Simulation summary

Compound, Space group, System, Method, Remark, Result, experiment
hexagonal Ag1 Au1 Li2 Sn2, "P-6m2, hexagonal", -2% biaxial strain in the (0001) plane, PET-OMAD-S (machine-learned potential), -, cell volume per atom 18.4 Å3/atom, -
orthorhombic Cs1 Cu2 Se2, "Pmm2, orthorhombic", -, r2SCAN, -, total magnetic moment per atom 0.00 Bohr magnetons per atom, -
tetragonal Bi2 K1 O6 Ta1, "P4mm, tetragonal", -, r2SCAN, doubtful, directional harmonic mean hole mass ⟨1/mh*⟩⁻¹ 1.394 m_0, -
trigonal Cl3 Li1 V1, "P-31m, trigonal", -, r²SCAN+U+rVV10, -, cell volume per atom 19.7 Å3/atom, -
tetragonal Mg1 N1 Na1, "P4/nmm, tetragonal", -, rev-vdW-DF2, -, cell volume per atom 13.8 Å3/atom, -
tetragonal As3 In4 Sb1, "I-42m, tetragonal", -, PET-OMAD-S (machine-learned potential), -, "second-order elastic constant C44 33.16 GPa; Voigt-Reuss-Hill Poisson ratio ν_VRH 0.293; empirically predicted hardness HV 3.691 GPa; speed of sound (longitudinal, polycrystalline) 3.852 km/s; shear sound speed (polycrystalline) 2.085 km/s; ΘD (elastic) 223.6 K", -
tetragonal Hg1 Te5 Zn4, "I-4, tetragonal", -, HSE06, -, ΔEf -0.55 eV atom⁻¹, -
orthorhombic O3 Rb2 Zr1, "Cmcm, orthorhombic", -, r2SCAN, -, me* 0.48 m_0, -
ScGa, Pm-3m, "(110) surface, 9.5 Å film", PBEsol, -, theoretical bandgap 0.00 eV, -
orthorhombic H4 Si5, "Imm2, orthorhombic", -, r2SCAN, -, me* 0.35 m_0, -
trigonal Au1 Cu1 Sn2, "P-3m1, trigonal", -, PBEsol, -, lowest zone-center optical phonon frequency (negative if imaginary) 84.40 cm^-1, -
cubic CdTe, -, -, PBE, -, cell volume per atom 35.9 Å3/atom, volume 34.01 Å³/atom (diffraction)
tetragonal Pt8 Ti1, "I4/mmm, tetragonal", -, r2SCAN, -, ΔEf -0.49 eV atom⁻¹, -
Pb2AlTaO6, Fm-3m, -, r2SCAN, -, D_calc 9.88 g/cm3; E_coh 5.85 eV atom⁻¹, -
trigonal Au3 Nb1 Te4, "P-3m1, trigonal", -, r²SCAN+rVV10, -, cell volume per atom 25.3 Å3/atom, -
monoclinic F2 Fe3 O8 P2, "C2, monoclinic", -, r²SCAN+U, -, largest altermagnetic band splitting 0.43 eV; mean altermagnetic spin-splitting energy ⟨ΔE⟩ 0.072 eV; energy by which the lowest altermagnetic ordering is favored over its best non-AM competitor 5.3 meV per magnetic atom, -
LiSrCuSe2, Pnma, interstitial H, "the study of a defect (r²SCAN+rVV10, against HSE06's band edges)", -, defect formation enthalpy at mid-gap EF under the growth conditions most favourable to the defect 1.93 eV; formation energy of H_i⁺ at the VBM 1.26 eV, -
BeS, Pm-3n, -, "PBEsol, quasi-harmonic to first order", -, "PBEsol coefficient of linear thermal expansion (CLTE) at room temperature, averaged over the three axes 4.6 ×10⁻⁶ K⁻¹; mean linear CTE (300–1000 K, PBEsol) 6.8 ×10⁻⁶ K⁻¹; mode-averaged Grüneisen parameter at room temperature calculated with the PBEsol functional 0.58; (∂P/∂T)_V at room temperature from PBEsol 1.01 MPa/K", -
rhombohedral B1 N9, "R3, rhombohedral", -, HSE06, -, theoretical bandgap 5.05 eV, -
rhombohedral Bi1 Li3 Te3, "R-3, rhombohedral", -, r²SCAN+rVV10, -, cell volume per atom 28.6 Å3/atom, -
cubic Hf1 Sn1 V2, "Fm-3m, cubic", -, r2SCAN, -, D_calc 9.28 g/cm3; decomposition energy ΔEd (compound minus competing phases) -96 meV/atom; E_coh 5.07 eV atom⁻¹, -
rhombohedral Ga1 In1 N2, "R3m, rhombohedral", -1.5% uniaxial strain along [0001], PBE+SOC, -, theoretical minimum direct band gap 0.305 eV, "In0.5Ga0.5N (alloy, wurtzite, P63mc): band gap 1.75 eV (film, 295 K, optical absorption)"
trigonal H2 O2 Pd1, "P-3m1, trigonal", -, r²SCAN+rVV10, -, largest site-resolved magnetic moment 1.28 μ_B; spontaneous magnetization 0.00 T; energy gain of the FM state over the most stable alternative spin configuration -41 meV per magnetic atom, -
cubic Cl3 Co1 Rb1, "Pm-3m, cubic", -, r²SCAN+U, -, ΔEf -1.54 eV atom⁻¹, -
Bi2TeS2, R3m, -, r2SCAN, -, ion-clamped dielectric constant 13.60; min ω_opt(Γ) 34 cm^-1; maximum phonon frequency ω_max at Γ (with NAC) 241 cm^-1; average frequency ω_avg of the polar lattice vibrations 73 cm^-1, -
CsCl-type RuSi, "Pm-3m, cubic", -0.75% uniaxial strain along [110], PET-OMAD-S (machine-learned potential), -, cell volume per atom 12.3 Å3/atom, -
rock-salt MgSe, "Fm-3m, cubic", -, PBEsol, -, "⟨ε∞⟩ 6.634; directionally averaged lattice thermal conductivity κL at room temperature 11.93 W/m-K; orientation-averaged phonon thermal conductivity at room temperature for isotopically pure material 12.29 W/m-K; n_avg (long-wavelength limit, mean over directions) 2.576; birefringence n∥ − n⊥ relative to the optic axis 0.000", "electronic permittivity 5.9 (rock salt), refractive index 2.44 (rock salt, at 589 nm)"
AgCaTeF, P4/nmm, -, HSE06, -, theoretical bandgap 2.25 eV, -
hexagonal La2O3, "P-3m1, trigonal", at 10 GPa, PET-MAD-S 1.6 (machine-learned potential), -, cell volume per atom 15.1 Å3/atom, La2O3 (Ia-3) at ambient pressure: volume 18.62 Å³/atom (diffraction)
tetragonal Mg1 Pt2 Sc1, "I4/mmm, tetragonal", -, r2SCAN, -, D_calc 11.50 g/cm3; decomposition energy ΔEd (compound minus competing phases) 7 meV/atom; E_coh 5.41 eV atom⁻¹; electronic density of states at the Fermi level N(EF) 0.39 per eV per atom, -
cubic Ba2 Be1 F6, "Fm-3m, cubic", -, HSE06, -, theoretical minimum direct energy gap 8.93 eV; D_calc 5.29 g/cm3; decomposition energy ΔEd (compound minus competing phases) 158 meV/atom, -
triclinic I2 O12 Sr5, "P1, triclinic", -, PBE, -, theoretical bandgap 2.46 eV, -